Simulation summary

When KNdO12P4 (monoclinic, P21) is measured, the refractive index is 1.6. With r²SCAN shifted to the HSE06 gap, we obtain for monoclinic KNdO12P4 in C2/c an index of refraction for b-polarized light (589 nm) of 1.60, a refractive index at 589 nm in a direction 9° from the a axis of 1.61 and a refractive index at 589 nm for light polarized nearly perpendicular to the ab plane of 1.63.

Calculations on monoclinic Ga2MgPdZn in P2_1/m with DFT (r2SCAN) yield a ΔEf of -0.35 eV/atom.

Calculations on holes in AgCuGa2Se4 in I-4 with HSE06 with spin–orbit coupling yield a S at carrier concentration 1e+18 cm⁻³ and T = 900 K of 691 μV K⁻¹, a S at carrier concentration 1e+19 cm⁻³ and T = 900 K of 494 μV K⁻¹, a S at carrier concentration 1e+20 cm⁻³ and T = 900 K of 304 μV K⁻¹ and a S at carrier concentration 1e+21 cm⁻³ and T = 900 K of 146 μV K⁻¹.

Calculations on YAuTe2 in P-3m1 with AM05+U yield a calculated E_gap of 0.00 eV.

Calculations on monoclinic BaO5Se2 in C2/c with hybrid DFT (HSE06) yield a calculated E_gap of 4.33 eV.

Calculations on rhombohedral HgI6PaTl2 in R3 with r²SCAN+rVV10 yield an energy above the ground-state hull of 97 meV atom⁻¹, a crystal binding energy relative to isolated atoms of 2.90 eV/atom, a mass per unit volume of 5.62 g/cm3 and a ΔHf (incl. SOC) of -0.748 eV/atom.

As measured, Cs2F6InNa (Fm-3m) has a density of 4.87 g/cm³ (K2NaCrF6 type, X-ray density). With DFT (r2SCAN), we obtain for cubic Cs2F6InNa in Fm-3m a rigidity modulus of 21.9 GPa, a Young's modulus (Y) of 55.8 GPa, a Poisson's ratio of 0.27, a mass per unit volume of 4.90 g/cm3, a bulk modulus under hydrostatic loading of 40.6 GPa and an elastic anisotropy index Aᵁ of 0.05.

With DFT (r2SCAN), we obtain for Pu3Al in Pm-3m an unscreened free-electron (Drude) plasma energy of 3.18 eV, a lowest bulk plasmon energy of 11.74 eV, a Q_LSP (−ε′/ε″) at 633 nm of 0.18, a total solar absorptance of an opaque surface of 39 %, a visible transmittance T_vis at a film thickness of 10 nm of 18 % and an average interband ε₂ between 800 and 2500 nm of 41.

With r²SCAN+rVV10 with HSE06 band edges, we obtain for the point defect P(i) in orthorhombic P2Sr2Zn in Ibam a (+/-) defect level above the top of the valence band of 0.67 eV and a (+/-) defect level below the bottom of the conduction band of 0.73 eV.

Calculations on Mg2Si2Bi3Sb in C2 with DFT (PBEsol) yield a lowest optical phonon frequency at Γ (imaginary shown as negative) of 24.33 cm^-1.

With DFT (r2SCAN), we obtain for Sc3PdGe3 in C2/m an unscreened free-electron (Drude) plasma energy of 2.62 eV, a smallest principal value of unscreened ħω_p of 2.24 eV, a lowest bulk plasmon energy of 15.84 eV, a total solar absorptance of an opaque surface of 50 %, a visible transmittance T_vis at a film thickness of 10 nm of 27 % and a hyperbolic window width of 0.00 eV.

With DFT (r2SCAN), we obtain for a slab model of the (11-20) surface of CTa2 (t ≈ 8 Å, outermost Ta atoms replaced with Sc) an E_vac − EF of 2.92 eV.

Calculations on Hf2NbPd9 in P4/mmm with DFT (r2SCAN) yield a local magnetic moment on Nb of 0.79 μ_B.

With DFT (r2SCAN), we obtain for orthorhombic GeSc3Se2 in Immm an unscreened free-electron (Drude) plasma energy of 3.95 eV, a smallest principal value of unscreened ħω_p of 3.79 eV, a lowest bulk plasmon energy of 17.97 eV, a total solar absorptance of an opaque surface of 59 %, a visible transmittance T_vis at a film thickness of 10 nm of 38 % and a hyperbolic window width of 0.00 eV.

With an estimate of Ce³⁺'s light (PBEsol ΔSCF and a learned potential's force constants), we obtain for triclinic B2LaO6Y in P-1 an estimated Ce³⁺ Stokes shift of 0.11 eV and an est. emission FWHM per band (Ce³⁺ doublet, 300 K) of 139 meV.

As measured, unstrained InLiTe2 (tetragonal, I-42d) has a density of 4.87 g/cm³. With hybrid DFT (HSE06), we obtain for trigonal InLiTe2 in P-3m1 (+0.75% uniaxial deformation along [11-20]) an a-axis length of 4.229 angstrom, a lattice parameter c of 6.933 angstrom, a mass per unit volume of 5.799 g/cm3, a mean nearest-neighbour distance of 2.979 angstrom, a minimum distance from Li to its nearest neighbors of 3.011 angstrom and a longest Li bond length in the first coordination shell of 3.019 angstrom.